| Compound | Symmetry | Case | measured | Method | Remark | Result |
|---|---|---|---|---|---|---|
| Ca2CdIBr5 | Cm | +2.4% [010] uniaxial strain, lateral dimensions fixed | - | rVV10 | without LO-TO splitting | highest zone-center phonon 222 cm-1 |
| C20H17ClN2O4 | P1 | external pressure of 8 GPa | - | MGGAC | doubtful | electron effective mass 3.08 m_e |
| Bi2MnTiO6 | Pm | - | - | r2SCAN+U | - | mean spins with what they induce (Mn) 5 μB |
| La4RhIn | C2/c | aluminum replacing indium, site fraction 1/4 | - | HSE | - | substitution energy 0.5 eV |
| Ba3IrO6 | C2/m | - | - | HSE | - | calculated band gap 1.9 eV |
| CuNiF4 | P21/c | at T = 300 K | - | r2SCAN+U | - | frequency below which heat is carried in 100 nm grains (50%) 90 cm-1; frequency below which heat is carried in 100 nm grains (90%) 214 cm-1 |
| a-O71.43Nb28.57 | - | oxygen vacancy defect, avg. over sites | - | HSE | this method failed its lab check; a learned potential made the glass | transition level above valence band (+2/+1) 3.83 eV; transition level below conduction band (+2/+1) 0.48 eV |
| SrAlGe | P63/mmc | - | - | r²SCAN | - | interband ε2 (0.5 eV) 13; interband ε2 (0.75 eV) 23; interband ε2 (1 eV) 9.8; interband ε2 (1.25 eV) 6.8; interband ε2 (1.5 eV) 5.6; interband ε2 (2 eV) 10 |
| InBiO2 | P63/mmc | (11-20) biaxial strain, ε = -2.4% | - | HSE | - | calculated band gap 0.0 eV |
| Sr2CaBN3 | P4/mmm | valence-band holes | - | r2SCAN + spin-orbit coupling | - | Seebeck coefficient at 300 K (doping 1e+18 per cm³) 601 μV/K; Seebeck coefficient at 300 K (doping 1e+19 per cm³) 404 μV/K; Seebeck coefficient at 300 K (doping 1e+20 per cm³) 209 μV/K; Seebeck coefficient at 300 K (doping 1e+21 per cm³) 44 μV/K |
| scheelite-type LuVO4 | I41/a | +3% uniaxial strain along [110] | unstrained LuVO4 (I41/amd): band gap 3.76 eV (optical absorption) | HSE | - | calculated smallest direct gap 3.997 eV; median energy of the optical transitions 8.280 eV |
| Mg2CdZnO4 | P-4m2 | -1% uniaxial strain along [001] | - | r²SCAN | - | static dielectric constant 7 |